According to PBEsol+DMFT at 600 K with no U on the anions, paramagnetic, RuO2 (P42/mnm) (double counting: following, bands: pbesol, kelvin: 600) has a DMFT-calculated electronic gap of the paramagnet of 0.0 eV, a DMFT quasiparticle mass enhancement m*/m_b of 1.20, a Sommerfeld coefficient γ per formula unit from DMFT of 5.1 mJ/(mol K²), a largest persistent on-site moment along one axis in the paramagnetic DMFT solution of 0.18 Bohr magnetons and a largest DMFT instantaneous local moment m_inst along the spin quantisation axis of 1.51 Bohr magnetons. Measurements on RuO2 (P42/mnm) find a Sommerfeld coefficient of 5.13 mJ/(mol K²) (from 1.1 to 10 K, from the heat capacity, on a single crystal). Measurements on RuO2 (rutile, P42/mnm) find a band gap of 0 eV (metallic, no gap).
According to PBEsol+DMFT at 600 K with a fixed double counting, paramagnetic, Co2B (dicobalt boride) (I4/mcm) has a DMFT-calculated electronic gap of the paramagnet of 0.0 eV, a DMFT quasiparticle mass enhancement m*/m_b of 1.79, a Sommerfeld coefficient γ per formula unit from DMFT of 32.9 mJ/(mol K²), a largest DMFT instantaneous local moment m_inst along the spin quantisation axis of 1.49 Bohr magnetons and a largest persistent on-site moment along one axis in the paramagnetic DMFT solution of 0.46 Bohr magnetons. In the lab, it shows a band gap of 0 eV (a metal, no gap) and a Sommerfeld coefficient of 13.401 mJ/(mol K²).
According to PBEsol+DMFT at 600 K with a fixed double counting, paramagnetic, InNi2La2 (Pbam) has a DMFT-calculated electronic gap of the paramagnet of 0.0 eV, a DMFT quasiparticle mass enhancement m*/m_b of 1.15, a Sommerfeld coefficient γ per formula unit from DMFT of 8.7 mJ/(mol K²), a largest DMFT instantaneous local moment m_inst along the spin quantisation axis of 1.00 Bohr magnetons and a largest persistent on-site moment along one axis in the paramagnetic DMFT solution of 0.07 Bohr magnetons. In experiments on InNi2La2 (P4/mbm), the Sommerfeld coefficient is 13 mJ/(mol K²) (from 1 to 4 K, from the heat capacity, on single crystals). In experiments on InNi2La2 (tetragonal Mo2FeB2 type, P4/mbm), the band gap is 0 eV (metallic, no gap).